Computed values

crystal; space group; experimental value; functional; bulk modulus B [GPa]
hexagonal Sc2Ni4P3; P-62m; -; DFT-r2SCAN; 173
Mg2PdBi; P4/mmm; -; DFT-r2SCAN; 61
trigonal Zn2SnSbAsTe; P3m1; -; r²SCAN+rVV10; 53
orthorhombic MnIrNiAl; Pmmm; -; DFT-PBEsol; 206
LiPt2Al4; R-3m; -; DFT-r2SCAN; 139
tetragonal ZnGa2GeAs4; I-42m; -; DFT-r2SCAN; 71
monoclinic BiAsO3; P2_1/m; -; r²SCAN+rVV10; 35
cubic GeTe; Fm-3m; GeTe (R3m): bulk modulus 35 GPa (synchrotron powder XRD in a diamond anvil cell); DFT-r2SCAN; 52
tetragonal CaMg6Zn2; P4/mmm; -; DFT-r2SCAN; 41
monoclinic Ti4Be5Si3; Pm; -; DFT-r2SCAN; 146
cubic Y2RuIr; Fm-3m; -; DFT-r2SCAN; 132
tetragonal CdGa2SnP4; P-42m; -; DFT-r2SCAN; 75
Sc2Ru; I4/mcm; -; DFT-r2SCAN; 101
tetragonal Ta3RhPt2; P4/mmm; -; DFT-r2SCAN; 263
Ta2SiC; P63/mmc; -; MACE-MPA-0 (machine-learned potential); 239
trigonal Na2SnBr6; P-31m; -; r²SCAN+rVV10; 12
monoclinic Nd8O9Se3; C2/m; -; DFT-r2SCAN; 93
orthorhombic Cd2PtSn; Cmc2_1; -; MACE-MPA-0 (machine-learned potential); 70
orthorhombic ordered Mg1.5Cd0.5InBi; Fmmm; -; DFT-PBEsol; 47
Pd4Ag3Ga; I4/mmm; -; DFT-r2SCAN; 144
BaBAsO5; P3121; -; DFT-r2SCAN; 83
tetragonal BaY2F8; P4/mmm; -; DFT-r2SCAN; 69
cubic NiO2; Fd-3m; -; r²SCAN+U+rVV10; 126
monoclinic Sr2SeS2; C2/m; -; DFT-PBEsol; 49